Computed values

Fe$_{2}$CuGe$_{2}$ deposited on 6H-SiC(0001)
functional: r2SCAN with HSE06 band edges
remark: this method failed its lab check
n-type barrier height: 0.67 eV
p-type barrier height: 2.24 eV

Y$_{3}$BiO$_{7}$ (yttrium bismuth oxide) (P-1, #2), O interstitial (O$_{\mathrm{i}}$), chemical potentials set by the host's decomposition products
functional: r2SCAN with HSE06 band edges
defect formation energy at the valence band maximum (q = +2): -0.15 eV
defect formation energy at the valence band maximum (q = 0): 1.29 eV
defect formation energy at the valence band maximum (q = -1): 3.68 eV
defect formation energy at the valence band maximum (q = -2): 4.93 eV

KBeScSe$_{3}$ (potassium beryllium scandium selenide) (Cmcm, #63)
functional: r²SCAN
E above hull: 6 meV atom⁻¹
atomisation energy per atom: 4.27 eV/atom
calculated density: 3.77 g/cc

C$_{3}$H$_{4}$KN$_{7}$O (P2$_{1}$, #4)
functional: r2SCAN+rVV10 and r2SCAN
largest longitudinal piezoelectric stress constant: 0.24 C/m2
maximum longitudinal piezoelectric strain coefficient: 3.6 pC/N
max. shear d coefficient: 7.8 pC/N
absolute hydrostatic piezoelectric constant d$_{h}$: 3.4 pC/N
maximum longitudinal piezoelectric voltage coefficient: 83.6 mV m/N
maximum piezoelectric coupling k² for the thickness mode: 2.2 %

glassy Al$_{28.57}$Mg$_{14.29}$O$_{57.14}$ (at.%), Zr on the Al site (Zr$_{\mathrm{Al}}$), configurational average over sites, E$_{F}$ − E$_{VBM}$ = 0 eV, elemental reservoirs ω-Zr (P6/mmm) and fcc Al (Fm-3m)
functional: r²SCAN
remark: the same calculation in HSE06 failed its lab check; a learned potential made the glass
defect formation enthalpy in charge state +1: -2.39 eV
defect formation enthalpy in charge state 0: 1.83 eV
defect formation enthalpy in charge state -1: 5.47 eV

Cu2OsBr6 (R-3)
functional: r2SCAN+rVV10
atomic volume: 25 Å3/atom

BaBe$_{2}$MnF$_{8}$ (barium beryllium manganese fluoride) (C2/m, #12)
functional: r2SCAN+U
average spin moment m$_{s}$ per Mn site including the moments it induces: 5 μ_B

Mn$_{2}$RuSe$_{4}$ (manganese ruthenium selenide) (C2/m, #12)
functional: r²SCAN
m(Mn): 4.02 μ_B
m(Ru): -0.15 μ_B

C$_{8}$H$_{8}$OS$_{2}$ (P-1, #2), +0.5% (001) biaxial strain
functional: HSE06+D3(BJ)
electron band mass: 4.26 m₀

SrBi$_{2}$TiO$_{6}$ (strontium bismuth titanium oxide) (R3, #146)
functional: r²SCAN
E above hull: 130 meV atom⁻¹
atomisation energy per atom: 5.05 eV/atom
calculated density: 7.23 g/cc
formation energy with SOC: -2.146 eV/atom

Mg2In3GaO8 (R-3m)
functional: vdW-DF-cx
remark: doubtful: it includes the strain energy of another functional's geometry
enthalpy of formation: -2.1 eV/atom

Ta$_{2}$WVTe$_{8}$ (tantalum tungsten vanadium telluride) (P3m1, #156), (0001) plane strained biaxially by +1.6%, remaining dimensions unchanged
functional: r2SCAN+rVV10
remark: doubtful: the cells may be in different spin or electronic states, so their differences needn't come from the stated change
net magnetic moment μ: 0.2 μB/atom

K2Se (Pnma)
functional: r2SCAN+rVV10
first-neighbor distance r(K–Se): 3.18 Å

Bi$_{2}$O(SO$_{4}$)$_{2}$ (P-1, #2)
functional: r²SCAN
E above hull: 0.0 meV atom⁻¹
atomisation energy per atom: 4.25 eV/atom
calculated density: 5.84 g/cc
formation energy with SOC: -1.403 eV/atom

CuHg2AlTe4 (I-4), temperature: 300
functional: Boltzmann equation in the hybrid HSE06
average κ$_{L}$ at room temperature (HSE06, BTE): 1.51 W m⁻¹ K⁻¹
smallest principal value of the lattice thermal conductivity tensor at room temperature (HSE06): 1.49 W m⁻¹ K⁻¹
κ$_{L}$,max/κ$_{L}$,min (HSE06, 300 K): 1.06
mean phonon Γ/ω (HSE06, 300 K): 3.4 %
off-diagonal share of the lattice thermal conductivity at room temperature in an HSE06 BTE calculation: 4.32 %

tetragonal pentatungsten trisilicide (100) with a tetragonal PdHg(111) overlayer
functional: r2SCAN+rVV10
work of separation per unit area: 2.96 J/m²
shortest nearest-neighbour distance across the interface: 2.27 Å
contact potential difference (CPD): 0.11 eV

orthorhombic TcP$_{3}$(100) on hexagonal zinc oxide (10-10)
functional: r2SCAN+rVV10 with HSE06 band edges
valence band offset ΔE$_{v}$ (positive if lower in ZnO): 2.02 eV
conduction band offset ΔE$_{c}$ (positive if lower in ZnO): 0.45 eV

Ta-Nb-Co compound TaNbCo$_{6}$ (P4/mmm, #123), 1/1 superlattice
functional: PBEsol
calculated electronic band gap: 0.0 eV

V$_{2}$SeS$_{3}$ (Pm, #6)
functional: r²SCAN
Curie point: 337 K
T$_{MFA}$: 629 K
paramagnetic Curie temperature θ$_{p}$: 629 K
energy width of the spin-wave spectrum: 481 meV

CaAg2TiS4 (I-42m)
functional: r²SCAN
electric field gradient V$_{zz}$ at Ag: 0.97 ×10²¹ V/m²
EFG asymmetry parameter η at the Ag site: 0.00
electric field gradient V$_{zz}$ at Ca: 3.05 ×10²¹ V/m²
EFG asymmetry parameter η at the Ca site: 0.00
absolute value of eQV_zz/h at the calcium nucleus: 3.01 MHz
highest Ca NQR frequency: 0.645 MHz

FeAl2 (Fd-3m)
functional: r²SCAN
plasma frequency ω$_{p}$: 1.16 eV
rms Fermi velocity ⟨v_F²⟩^(1/2): 1.03 ×10⁵ m/s
ρ$_{0}$ × λ: 41.2 ×10⁻¹⁶ Ω m²

RhS$_{2}$O$_{6}$F$_{2}$ (P-1, #2)
functional: r2SCAN+rVV10 shifted to the HSE06 gap
E$_{onset}$ (direct absorption, α = 1/μm): 3.78 eV
calculated offset of the absorption onset above the band gap: 0.41 eV
E$_{onset}$ (direct absorption, α = 10/μm): 6.05 eV
α$_{dir}$(589 nm): 0.00 per μm
ideal solar cell efficiency for a 0.5 μm thick absorber with direct absorption only: 0.7 %

Y$_{2}$Ni$_{2}$O$_{7}$ (yttrium nickel oxide) (Fd-3m, #227), temp. 300 K
functional: r2SCAN+U
force from third-order IFCs as % of that from second-order IFCs at classical thermal displacements: 13
percent 4-phonon contribution to τ⁻¹ of heat-carrying phonons: 11
percentage of lattice thermal conductivity from wave-like tunnelling: 5

Ba$_{2}$BiTaO$_{6}$ (barium bismuth tantalum oxide) (C2/m, #12), uniaxial [001] strain of +0.75%
functional: evGW0@PBEsol
calculated minimum direct energy gap: 3.607 eV
median optical excitation energy: 8.034 eV
measured: Ba2BiTaO6 (R-3): band gap 3.2 eV (film, 40 nm, optical absorption)

Mg2Mn(PO4)2 (P21/c), (13-1) surface, ending in O over O, O and O, from the bulk band edges
functional: r2SCAN+U
conduction band minimum below the vacuum level: 2.3 eV

B$_{3}$GaN$_{4}$ (P3m1, #156)
functional: MACE-MPA-0 (machine-learned potential)
atomic volume: 7 Å3/atom

Ca2LaGaS5 (Pnma)
functional: r²SCAN
enthalpy of formation: -2.0 eV/atom

Ca2ZrWO6 (P21/c)
functional: r2SCAN+U
E(VB) − E(VB−1) in the spin channel of the valence-band maximum: 0.00 eV

reidite (ZrSiO$_{4}$), Si-on-Zr antisite defect (Si$_{\mathrm{Zr}}$), growth conditions most conducive to defect formation
functional: r2SCAN with HSE06 band edges
remark: further charges may be stable
E$_{form}$ (E$_{F}$ at midgap): 4.71 eV

glassy Hf$_{33.33}$O$_{66.67}$ (at.%), K interstitial (K$_{\mathrm{i}}$)
functional: HSE06
remark: this method failed its lab check; a learned potential made the glass; the carrier often lies away from the defect
standard deviation of the (+1/0) charge transition level above the VBM across sites: 0.18 eV

4H-SiC (P63mc), O on C's site next to interstitial N
functional: r²SCAN
remark: O_C–N_i(+1) can rearrange into a lower defect; O_C–N_i can rearrange into a lower defect; N_i can rearrange into a lower defect
pair binding energy (energy cost of separating the pair) for (O$_{\mathrm{C}}$-N$_{\mathrm{i}}$)$^{+}$ formed from O$_{\mathrm{C}}^{2+}$ + N$_{\mathrm{i}}^{-}$: 2.90 eV

sodalite-type Li$_{4}$Be$_{3}$(AsO$_{4}$)$_{3}$Cl
functional: HSE06
calculated direct band gap: 6.60 eV
calculated energy gap including spin-orbit interaction: 6.57 eV